First-principles data

According to DFT (LDA), CdTlGaSe2Te2 in C2 has a harmonic mean of the directional hole effective masses of 0.132 m_0.
At the HLE17 level, Ge2SnS3Se3 in P3m1 (remark: doubtful: the gap is so narrow that the bands may be inverted) shows a harmonic mean of the directional hole effective masses of 0.560 m_0.
At the TPSS level, ZrS3 in Cmcm (at 3 GPa) shows a harmonic mean of the directional hole effective masses of 1.748 m_0. In the lab, ZrS3 (P21/m) at ambient pressure shows a hole mass of 0.49 m_e (along a, nano-ARPES).
At the DFT (LDA) level, MgCd4ZnSe6 in P3m1 shows a harmonic mean of the directional hole effective masses of 0.200 m_0.